Computed values

r²SCAN gives a neutral Pd vacancy (8-fold site) in tetragonal MgPd7Te2 [I4/mmm] (30-atom cell) a mean radial displacement of the defect's first coordination shell (positive outward) of -0.028 Å and a maximum change in position of a host atom of 0.072 Å. r2SCAN+D3(BJ) predicts that C4H6N6O3 [C2/c] (+1.2% biaxial strain in the (001) plane) has an average volume per atom of 9.5 Å3/atom. When unstrained C4H6N6O3 (C2/c) is measured, the volume is 9.76 Å³/atom (100 K, diffraction). r2SCAN+U predicts that SrCoO3 [R-3m] has an absorptive part of the interband relative permittivity at 3 eV of 3.0 and an absorptive part of the interband relative permittivity at 5 eV of 1.8. r2SCAN+rVV10 predicts that triclinic C8H34Co4N4O18P6 [P-1] has a stiffness coefficient c44 of 11.2 GPa, a stiffness coefficient c55 of 8.3 GPa, a stiffness coefficient c66 of 11.7 GPa, a stiffness coefficient c14 of 4.0 GPa, a stiffness coefficient c15 of -0.3 GPa and a stiffness coefficient c16 of -2.3 GPa. r²SCAN predicts that monoclinic strontium yttrium tantalate (Sr2YTaO6) [C2/m] has a bandgap (r2SCAN, SOC not included) of 4.34 eV. In experiments on Sr2YTaO6 (P21/c), the band gap is 4.7 eV (powder, diffuse reflectance). PBEsol+DMFT at 600 K with J = 0.6 eV and a fixed double counting, paramagnetic predicts that tetragonal Fe2CuAl2 [I4/mmm] (j: 0.6, double counting: fixed, bands: pbesol, kelvin: 600) has a band gap of the paramagnetic state from DMFT of 0.0 eV, a DMFT mass enhancement of 2.36, a DMFT Sommerfeld coefficient C_el/T per formula unit of 57.0 mJ/(mol K²), a largest dynamically screened local magnetic moment along a single axis in the paramagnetic phase (DMFT) of 1.02 μ_B and a maximum DMFT instantaneous local moment √⟨m_z²⟩ of 1.91 μ_B. HSE06 gives the rhombohedral SrNiF6 (10-10) surface [R-3m] (outermost layer F (out of 3 F), subsurface 2 F (out of 3 F) and SrNi, from the bulk band edges) a surface electron affinity (EA) of 7.17 eV. r2SCAN+rVV10 predicts that monoclinic AsSeI [P21/c] has an average volume per atom of 30.0 Å3/atom. Measurements on it find a volume of 30.09 Å³/atom (diffraction). HSE06+D3 gives orthorhombic Dy3GaS6 [Cmc21] (remark: 4f levels left out) a calculated E_gap of 2.91 eV. In experiments on Dy3GaS6 (Cmc21), the band gap is 2.8 eV (powder, optical absorption edge). r2SCAN+rVV10 gives a film of tantalum tetratelluride (100) (P4/mcc) on tantalum carbide (100) (Fm-3m) a work of separation W_sep of 0.78 J/m2, a shortest nearest-neighbour distance across the interface of 2.96 Å and a work function difference (TaTe4 minus TaC) of 1.15 eV. r²SCAN gives the tetragonal Sc2GeTe (001) surface [P4/nmm] a work function φ of 3.81 eV. PET-OMat-S (machine-learned potential) gives tetragonal Sc2Zr2CoNiZn2 [I4mm] (at 2 GPa) a softest optical mode frequency at q = 0 (negative if unstable) of 82.88 1/cm. r²SCAN gives CaAg7Zn5 [Imm2] an electric field gradient V_zz at Ca of -0.48 ×10²¹ V/m², a η of the EFG at Ca of 0.45, an absolute value of the nuclear quadrupole coupling constant of calcium of 0.475 MHz and a highest-frequency Ca NQR line of 0.100 MHz. r2SCAN+rVV10 predicts that a film of zirconia(001) (P42/nmc) on hafnium germanate (001) (I41/a) has a work of separation W_sep of 2.92 J/m2, a shortest nearest-neighbour distance across the interface of 2.14 Å and a potential step due to the interface dipole of 0.329 eV. r2SCAN+rVV10 gives monoclinic Y4PtAuSe2 [P2/m] a convex hull distance ΔE_hull of 76 meV/atom, a cohesive energy of 5.63 eV per atom, a density ρ of 7.68 g cm⁻³ and a DFT+SOC formation energy of -1.548 eV per atom. HSE06 gives cubic calcium titanium trioxide a calculated E_gap of 3.41 eV. Experiment gives CaTiO3 (Pnma) a band gap of 3.4 eV (single crystal).